Calculations on scheelite-type CaMoO4 (I41/a) with r2SCAN yield a S_vib(50 K) of 7.2 J/(mol K), a S_vib(100 K) of 30.0 J/(mol K), a S_vib(200 K) of 79.8 J/(mol K), a S_vib(298 K) of 120.6 J/(mol K), a S_vib(600 K) of 208.8 J/(mol K) and a S_vib(1000 K) of 280.8 J/(mol K). Experiment gives it a standard entropy of 29.3 cal/(mol K) (298 K).

Calculations on Al2CaBa2As4 (C2/m) with r2SCAN+rVV10 yield a S_vib(50 K) of 40.5 J/(mol K), a S_vib(100 K) of 117.9 J/(mol K), a S_vib(200 K) of 238.5 J/(mol K), a S_vib(298 K) of 320.4 J/(mol K), a S_vib(600 K) of 472.5 J/(mol K) and a S_vib(1000 K) of 585.9 J/(mol K).

Calculations on Mo2Sm2O7 (I41/a) with r2SCAN+U yield a S_vib(50 K) of 19 J/(mol K), a S_vib(100 K) of 60 J/(mol K), a S_vib(200 K) of 153 J/(mol K), a S_vib(298 K) of 231 J/(mol K), a S_vib(600 K) of 398 J/(mol K) and a S_vib(1000 K) of 532 J/(mol K).

Calculations on InTaO4 (C2/m) with r2SCAN yield a S_vib(50 K) of 9.0 J/(mol K), a S_vib(100 K) of 32.4 J/(mol K), a S_vib(200 K) of 82.8 J/(mol K), a S_vib(298 K) of 124.2 J/(mol K), a S_vib(600 K) of 213.6 J/(mol K) and a S_vib(1000 K) of 286.2 J/(mol K).

With r2SCAN+rVV10, we obtain for alpha-K2Te2 a S_vib(50 K) of 45.6 J/(mol K), a S_vib(100 K) of 96.8 J/(mol K), a S_vib(200 K) of 160.0 J/(mol K), a S_vib(298 K) of 198.8 J/(mol K), a S_vib(600 K) of 267.6 J/(mol K) and a S_vib(1000 K) of 318.4 J/(mol K).

Calculations on 2H-WTe2 (P63/mmc) with r2SCAN+rVV10 yield a S_vib(50 K) of 14.1 J/(mol K), a S_vib(100 K) of 41.1 J/(mol K), a S_vib(200 K) of 83.1 J/(mol K), a S_vib(298 K) of 111.0 J/(mol K), a S_vib(600 K) of 162.0 J/(mol K) and a S_vib(1000 K) of 200.1 J/(mol K). In experiments on WTe2 (Pmn21), the standard entropy is 132.7 J/(mol K) (298.15 K, adiabatic calorimetry).

With r2SCAN, we obtain for RbCO2N5 (Cc) a S_vib(50 K) of 36.9 J/(mol K), a S_vib(100 K) of 82.8 J/(mol K), a S_vib(200 K) of 144.9 J/(mol K), a S_vib(298 K) of 190.8 J/(mol K), a S_vib(600 K) of 296.1 J/(mol K) and a S_vib(1000 K) of 393.3 J/(mol K).

With r2SCAN, we obtain for Fe6Ge5 (C2/m) a S_vib(50 K) of 25 J/(mol K), a S_vib(100 K) of 102 J/(mol K), a S_vib(200 K) of 243 J/(mol K), a S_vib(298 K) of 342 J/(mol K), a S_vib(600 K) of 526 J/(mol K) and a S_vib(1000 K) of 664 J/(mol K).

With r2SCAN+rVV10, we obtain for Sb2O2(SO4) (P21212) a S_vib(50 K) of 24.3 J/(mol K), a S_vib(100 K) of 64.8 J/(mol K), a S_vib(200 K) of 136.8 J/(mol K), a S_vib(298 K) of 193.5 J/(mol K), a S_vib(600 K) of 319.5 J/(mol K) and a S_vib(1000 K) of 424.8 J/(mol K).

Calculations on Ni4CdCs5F15 (P63/mmc) with r2SCAN+U yield a S_vib(50 K) of 98 J/(mol K), a S_vib(100 K) of 270 J/(mol K), a S_vib(200 K) of 562 J/(mol K), a S_vib(298 K) of 775 J/(mol K), a S_vib(600 K) of 1185 J/(mol K) and a S_vib(1000 K) of 1498 J/(mol K).

With r2SCAN, we obtain for TeO3 (P6322) a S_vib(50 K) of 2.0 J/(mol K), a S_vib(100 K) of 10.8 J/(mol K), a S_vib(200 K) of 36.4 J/(mol K), a S_vib(298 K) of 61.2 J/(mol K), a S_vib(600 K) of 118.4 J/(mol K) and a S_vib(1000 K) of 166.4 J/(mol K). Experimentally, TeO3 (R-3c) has a standard entropy of 63.48 J/(mol K) (298 K).

Calculations on SrLiSbS3 (P21/c) with r2SCAN yield a S_vib(50 K) of 24.6 J/(mol K), a S_vib(100 K) of 69.0 J/(mol K), a S_vib(200 K) of 145.2 J/(mol K), a S_vib(298 K) of 198.6 J/(mol K), a S_vib(600 K) of 298.8 J/(mol K) and a S_vib(1000 K) of 374.4 J/(mol K).